With r²SCAN+U, we obtain for the silver magnesium manganese oxide Ag2MgMnO4 (space group P2/m) a u_rms(Ag) along a at 298 K of 0.097 Å, an rms displacement of Ag along the b axis at 298 K of 0.095 Å, a 298 K rms displacement ⟨u_c²⟩^(1/2) of silver atoms of 0.073 Å, a u_rms(Mg) along a at 298 K of 0.068 Å, an rms displacement of Mg along the b axis at 298 K of 0.068 Å and a 298 K rms displacement ⟨u_c²⟩^(1/2) of magnesium atoms of 0.085 Å.

Calculations on intermetallic YTiAu6 (space group Pmm2) with DFT (r2SCAN) yield a modulus of the Ti atomic spin moment with SO coupling of 0.42 μ_B.

Calculations on Ir3Ni on amorphous ZrO2 with r²SCAN with HSE06 band edges (remark: a learned potential made the glass; doubtful) yield a p-type Schottky barrier height of 3.143 eV.

With DFT (r2SCAN), we obtain for a self-trapped hole in Ba2Si (space group Pnma) (remark: no self-trapped carrier was found) a polaron binding energy of 0.00 eV.

With DFT (r2SCAN), we obtain for Bi3(TeO6)(BO3) (space group P63) a largest component of the Pockels tensor of 5.96 pm/V, a (n³r)_max of 61.8 pm/V and a maximum electro-optic figure of merit n³r/ε (ε along the field) of 1.88 pm/V.

Calculations on Mg2BiAsO6 (space group Cmcm) with DD-PBE0 yield a calculated energy gap of 5.89 eV.

Calculations on the calcium scandium bismuth oxide Ca2ScBiO6 (space group R-3) with hybrid DFT (HSE06) yield a calculated direct gap Eg,dir of 4.275 eV, a direction-averaged hole mass mh (harmonic mean) of 1.211 mₑ, a Hill shear modulus of 73.96 GPa, an E_VRH of 187.4 GPa, a second-order elastic constant C11 of 272.3 GPa and a second-order elastic constant C12 of 115.3 GPa.

Calculations on orthorhombic magnesium germanium nitride (space group Pna21) with DD-RSH-CAM yield a calculated largest Eg near the Fermi energy of 4.918 eV and a calculated E_LUMO − E_HOMO of 4.918 eV. Measurements on MgGeN2 (Pna21) find a band gap of 4.28 eV (film, optical transmittance).

Calculations on conduction electrons in Ag2ZnSiTe4 (space group I-4) with r²SCAN + SOC (remark: The undoped crystal's own electrons and holes change the coefficient by 10 μV/K or more up to 10¹⁸ per cm³ at 900 K, and the second set's often at heavier doping and lower temperature too. Those values hang on the gap, and on giving electrons and holes the same relaxation time. r2SCAN usually makes a gap too narrow. HSE06 gives these bands a gap of 1.38 eV) yield an absolute Seebeck coefficient S(T = 900 K) at doping level N = 1e+18 cm⁻³ of -552 μV K⁻¹, an absolute Seebeck coefficient S(T = 900 K) at doping level N = 1e+19 cm⁻³ of -372 μV K⁻¹, an absolute Seebeck coefficient S(T = 900 K) at doping level N = 1e+20 cm⁻³ of -207 μV K⁻¹ and an absolute Seebeck coefficient S(T = 900 K) at doping level N = 1e+21 cm⁻³ of -89 μV K⁻¹.

Calculations on the strontium cobalt niobium oxide SrCoNbO5 (space group C2/c) with r²SCAN+U yield a ⟨q_Bader⟩(Sr) of 1.66 e, a ⟨q_Bader⟩(Co) of 1.66 e, a ⟨q_Bader⟩(Nb) of 2.90 e and a ⟨q_Bader⟩(O) of -1.25 e.

With DFT (r2SCAN), we obtain for Sc on InAlP2(001) an interfacial energy of -2.62 J/m^2.

Calculations on the calcium copper cobalt nitride Ca2CuCoN2 (space group Pmmm) with DFT (r2SCAN) yield a density-of-states mass of conduction electrons of 1.0 mₑ, an effective density of states for electrons at room temperature of 2.6e+19 cm^-3, an energy of the next same-spin conduction band above the lowest conduction band of 0.01 eV, a hole effective mass mp* of 1.6 mₑ, a mh* (DOS) of 4.0 mₑ and a 300 K effective density of valence-band states NV of 2e+20 cm^-3.

With DFT (r2SCAN), we obtain for W2TiSiC4 (space group P3m1) (ε_biax = +2% in the (0001) plane) an atomic volume of 12.5 Å3/atom.

With DFT (r2SCAN), we obtain for Zr2GeO6 (space group P42/nmc) a density ρ of 5.28 g/cc, a decomposition energy ΔEd (compound minus competing phases) of 133 meV per atom and a cohesive energy of 6.57 eV atom⁻¹.

With DFT (r2SCAN), we obtain for the lanthanum indium silicide La2In3Si (space group Pmm2) a density of states at the Fermi energy of 0.42 per eV per atom.

Calculations on C17H13ClFNO3 (space group P-1) with hybrid DFT (HSE06) yield a calculated Eg (direct) of 2.92 eV and a calculated band gap including spin-orbit coupling of 2.89 eV.

With r²SCAN with HSE06 band edges, we obtain for a substitutional F impurity at the O site (F_O) in BaTi4O9 (barium tetratitanate) (space group Pmmn) (reduced coordinates (0.25, 0.6, 0.94), position 4e) (remark: further charges may be stable) a number of unpaired electrons per defect of charge +1 of 0.00 and a number of unpaired electrons per defect of charge 0 of 1.

With r²SCAN+rVV10, we obtain for the (010) surface of beta-MoB (space group Cmcm) a surface formation energy of 3.16 J/m^2.

Calculations on tetragonal SrSnO3 (space group I4/mcm) (+1.5% biaxial strain in the (001) plane) with hybrid DFT (HSE06) yield a relative change in the (001) interplanar spacing of -0.965 %.

Calculations on C24H38Si2 (space group P-1) with r²SCAN+rVV10 yield a ⟨V_Bader⟩(Si) of 4.7 Å^3, a ⟨V_Bader⟩(C) of 10.9 Å^3 and a ⟨V_Bader⟩(H) of 6.8 Å^3.

Calculations on Y2Cu(SO4)2(TeO3)2 (space group P-1) (T/K = 600) with DFT (r2SCAN) yield an ω at 50% κph accumulation (100 nm grains) of 55 cm⁻¹ and an ω at 90% κph accumulation (100 nm grains) of 415 cm⁻¹.

With DFT (r2SCAN), we obtain for Hf2ZrFeCu2Al3 (space group Amm2) a size of the Cu NMR quadrupolar coupling CQ of 25.1 MHz and a position of the highest-frequency peak in the copper NQR spectrum of 12.7 MHz.

Calculations on the Se 3d5/2 XPS peak of Sb4Se3S3 (space group P21/m) with hybrid DFT (HSE06) yield a BE relative to the VBM of 52.48 eV.

With hybrid DFT (HSE06), we obtain for C12H10Br2CdN4S2 (space group C2/c) a calculated Eg (direct) of 2.22 eV and a calculated band gap including spin-orbit coupling of 2.16 eV.